## CsSi3As3 (Pbam)
r2SCAN+rVV10 shifted to the HSE06 gap results
refractive index n (λ → ∞): 2.83
high-frequency dielectric constant: 8.01
real refractive index (589 nm): 3.22
birefringence in the long-wavelength limit: 0.287
Δn(589 nm): 0.421
threshold energy for direct absorption of 1 per micrometer: 1.94 eV

## monoclinic RbAuBr2Cl (C2/m, #12)
r2SCAN+rVV10 shifted to the HSE06 gap results
refractive index n (λ → ∞): 3.17
high-frequency dielectric constant: 10.0
birefringence in the long-wavelength limit: 1.947
Δn(589 nm): 0.875
threshold energy for direct absorption of 1 per micrometer: 0.77 eV

## rhombohedral KAg2YCl6 (R3, #146)
r2SCAN+rVV10 shifted to the HSE06 gap results
refractive index n (λ → ∞): 1.79
high-frequency dielectric constant: 3.20
real refractive index (589 nm): 1.82
birefringence in the long-wavelength limit: 0.002
Δn(589 nm): 0.002
Abbe number (νd): 34

## tetragonal Cs2KCd2Cl7 (I4/mmm, #139)
r2SCAN+rVV10 shifted to the HSE06 gap results
refractive index n (λ → ∞): 1.72
high-frequency dielectric constant: 2.94
real refractive index (589 nm): 1.74
birefringence in the long-wavelength limit: 0.006
Δn(589 nm): 0.006
Abbe number (νd): 36

## Rb3CrBr6 (R-3c)
r2SCAN+U+rVV10 shifted to the HSE06 gap results
refractive index n (λ → ∞): 1.77
high-frequency dielectric constant: 3.14
real refractive index (589 nm): 1.83
birefringence in the long-wavelength limit: 0.009
Δn(589 nm): 0.009
Abbe number (νd): 16

## tetragonal SrCu2F8 (I422, #97)
r2SCAN shifted to the HSE06 gap results
refractive index n (λ → ∞): 1.59
high-frequency dielectric constant: 2.52
real refractive index (589 nm): 1.62
birefringence in the long-wavelength limit: 0.127
Δn(589 nm): 0.141
Abbe number (νd): 24

## tetragonal Na3Li2Br3Cl2 (I4/mmm, #139)
r2SCAN+rVV10 shifted to the HSE06 gap results
refractive index n (λ → ∞): 1.66
high-frequency dielectric constant: 2.74
real refractive index (589 nm): 1.68
birefringence in the long-wavelength limit: 0.006
Δn(589 nm): 0.005
Abbe number (νd): 39

## orthorhombic NaMg2AlF8 (Cmmm, #65)
r2SCAN shifted to the HSE06 gap results
refractive index n (λ → ∞): 1.36
high-frequency dielectric constant: 1.86
real refractive index (589 nm): 1.37
birefringence in the long-wavelength limit: 0.010
Δn(589 nm): 0.010
Abbe number (νd): 130

## monoclinic Rb3K2ReO6 (C2/m, #12)
r2SCAN shifted to the HSE06 gap results
refractive index n (λ → ∞): 1.92
high-frequency dielectric constant: 3.71
real refractive index (589 nm): 2.00
birefringence in the long-wavelength limit: 0.030
Δn(589 nm): 0.039
Abbe number (νd): 16

## Mn2(SO4)3 (C2/c)
r2SCAN+U shifted to the HSE06 gap results
refractive index n (λ → ∞): 1.83
high-frequency dielectric constant: 3.37
real refractive index (589 nm): 1.93
birefringence in the long-wavelength limit: 0.162
Δn(589 nm): 0.223
Abbe number (νd): 9.1

## wurtzite LiCl
r2SCAN shifted to the HSE06 gap results
refractive index n (λ → ∞): 1.58
high-frequency dielectric constant: 2.49
real refractive index (589 nm): 1.59
birefringence in the long-wavelength limit: 0.004
Δn(589 nm): 0.004
Abbe number (νd): 53
lab value: LiCl (Fm-3m): refractive index = 1.662 (at 589.3 nm, immersion method), electronic permittivity = 2.7 (table mostly at 300 K)

## monoclinic ZrAs8O18 (C2/c, #15)
r2SCAN shifted to the HSE06 gap results
refractive index n (λ → ∞): 1.87
high-frequency dielectric constant: 3.49
real refractive index (589 nm): 1.90
birefringence in the long-wavelength limit: 0.052
Δn(589 nm): 0.057
Abbe number (νd): 37

## triclinic La2B4O9 (P-1, #2)
r2SCAN shifted to the HSE06 gap results
refractive index n (λ → ∞): 1.80
high-frequency dielectric constant: 3.23
real refractive index (589 nm): 1.81
birefringence in the long-wavelength limit: 0.038
Δn(589 nm): 0.039
Abbe number (νd): 70

## tetragonal C4H8Br4Si (P-42_1c, #114)
r2SCAN+rVV10 shifted to the HSE06 gap results
refractive index n (λ → ∞): 1.74
high-frequency dielectric constant: 3.03
real refractive index (589 nm): 1.77
birefringence in the long-wavelength limit: 0.004
Δn(589 nm): 0.004
Abbe number (νd): 41

## tetragonal Rb2CaCdAs2 (P-4m2, #115)
r2SCAN+rVV10 shifted to the HSE06 gap results
refractive index n (λ → ∞): 2.67
high-frequency dielectric constant: 7.12
real refractive index (589 nm): 3.08
birefringence in the long-wavelength limit: 0.098
Δn(589 nm): 0.083
threshold energy for direct absorption of 1 per micrometer: 1.41 eV

## monoclinic Ca3Ga2P4 (C2/c, #15)
r2SCAN shifted to the HSE06 gap results
refractive index n (λ → ∞): 2.92
high-frequency dielectric constant: 8.52
real refractive index (589 nm): 3.32
birefringence in the long-wavelength limit: 0.195
Δn(589 nm): 0.300
threshold energy for direct absorption of 1 per micrometer: 2.36 eV

## monoclinic Fe2OF2 (C2/c, #15)
r2SCAN+U shifted to the HSE06 gap results
refractive index n (λ → ∞): 1.76
high-frequency dielectric constant: 3.10
real refractive index (589 nm): 1.79
birefringence in the long-wavelength limit: 0.019
Δn(589 nm): 0.023
Abbe number (νd): 30

## monoclinic Cs2ReBr4Cl2 (C2/m, #12)
r2SCAN+rVV10 shifted to the HSE06 gap results
refractive index n (λ → ∞): 1.94
high-frequency dielectric constant: 3.77
real refractive index (589 nm): 2.02
birefringence in the long-wavelength limit: 0.082
Δn(589 nm): 0.110
Abbe number (νd): 13

## BiAu5S4 (P-1)
r2SCAN shifted to the HSE06 gap results
refractive index n (λ → ∞): 3.39
high-frequency dielectric constant: 11.5
real refractive index (589 nm): 3.72
birefringence in the long-wavelength limit: 0.333
Δn(589 nm): 0.492
threshold energy for direct absorption of 1 per micrometer: 0.93 eV

## monoclinic UO2(C2O4)·3H2O (P2_1/c, #14)
r2SCAN+rVV10 shifted to the HSE06 gap results
refractive index n (λ → ∞): 1.61
high-frequency dielectric constant: 2.58
real refractive index (589 nm): 1.63
birefringence in the long-wavelength limit: 0.120
Δn(589 nm): 0.135
Abbe number (νd): 36

## trigonal Fr3H2Br (P-3m1, #164)
r2SCAN+rVV10 shifted to the HSE06 gap results
refractive index n (λ → ∞): 1.74
high-frequency dielectric constant: 3.03
real refractive index (589 nm): 1.79
birefringence in the long-wavelength limit: 0.010
Δn(589 nm): 0.013
Abbe number (νd): 18

## monoclinic K4Na2TeO6 (P2_1/c, #14)
r2SCAN shifted to the HSE06 gap results
refractive index n (λ → ∞): 1.69
high-frequency dielectric constant: 2.84
real refractive index (589 nm): 1.71
birefringence in the long-wavelength limit: 0.013
Δn(589 nm): 0.014
Abbe number (νd): 40

## cubic AuInCr4S8 (F-43m, #216)
r2SCAN shifted to the HSE06 gap results
refractive index n (λ → ∞): 3.04
high-frequency dielectric constant: 9.25
real refractive index (589 nm): 3.77
threshold energy for direct absorption of 1 per micrometer: 1.04 eV
theoretical absorption edge offset above Eg: 0.09 eV
threshold energy for direct absorption of 10 per micrometer: 2.24 eV

## La5GaSe8 (I-4)
r2SCAN+rVV10 shifted to the HSE06 gap results
refractive index n (λ → ∞): 2.93
high-frequency dielectric constant: 8.59
real refractive index (589 nm): 3.33
birefringence in the long-wavelength limit: 0.039
Δn(589 nm): 0.098
threshold energy for direct absorption of 1 per micrometer: 2.35 eV

## monoclinic Rb3Zr2P5S18 (Cc, #9)
r2SCAN+rVV10 shifted to the HSE06 gap results
refractive index n (λ → ∞): 2.20
high-frequency dielectric constant: 4.82
real refractive index (589 nm): 2.32
birefringence in the long-wavelength limit: 0.118
Δn(589 nm): 0.156
Abbe number (νd): 12

## rhombohedral K4CaCl6 (R-3c, #167)
r2SCAN+rVV10 shifted to the HSE06 gap results
refractive index n (λ → ∞): 1.59
high-frequency dielectric constant: 2.54
real refractive index (589 nm): 1.61
birefringence in the long-wavelength limit: 0.005
Δn(589 nm): 0.006
Abbe number (νd): 49

## tetragonal Cs2RuF6 (I4/mmm, #139)
r2SCAN shifted to the HSE06 gap results
refractive index n (λ → ∞): 1.54
high-frequency dielectric constant: 2.38
real refractive index (589 nm): 1.56
birefringence in the long-wavelength limit: 0.015
Δn(589 nm): 0.016
threshold energy for direct absorption of 1 per micrometer: 4.16 eV

## monoclinic Tl2USnSe4 (P2/m, #10)
r2SCAN+rVV10 shifted to the HSE06 gap results
refractive index n (λ → ∞): 3.10
high-frequency dielectric constant: 9.64
real refractive index (589 nm): 3.62
birefringence in the long-wavelength limit: 0.118
Δn(589 nm): 0.557
threshold energy for direct absorption of 1 per micrometer: 1.66 eV

## monoclinic RuSbO4 (P2/c, #13)
r2SCAN shifted to the HSE06 gap results
refractive index n (λ → ∞): 2.57
high-frequency dielectric constant: 6.61
real refractive index (589 nm): 2.95
birefringence in the long-wavelength limit: 0.288
Δn(589 nm): 0.726
threshold energy for direct absorption of 1 per micrometer: 1.95 eV

## monoclinic Ba2B2O5 (P2_1/c, #14)
r2SCAN shifted to the HSE06 gap results
refractive index n (λ → ∞): 1.67
high-frequency dielectric constant: 2.80
real refractive index (589 nm): 1.69
birefringence in the long-wavelength limit: 0.057
Δn(589 nm): 0.060
Abbe number (νd): 58

## rhombohedral Tl2CdMnBr6 (R-3, #148)
r2SCAN+U+rVV10 shifted to the HSE06 gap results
refractive index n (λ → ∞): 2.10
high-frequency dielectric constant: 4.42
real refractive index (589 nm): 2.18
birefringence in the long-wavelength limit: 0.043
Δn(589 nm): 0.048
Abbe number (νd): 18

## KSr2OsO5 (Immm)
r2SCAN shifted to the HSE06 gap results
refractive index n (λ → ∞): 2.15
high-frequency dielectric constant: 4.64
real refractive index (589 nm): 2.37
birefringence in the long-wavelength limit: 0.359
Δn(589 nm): 0.677
threshold energy for direct absorption of 1 per micrometer: 2.67 eV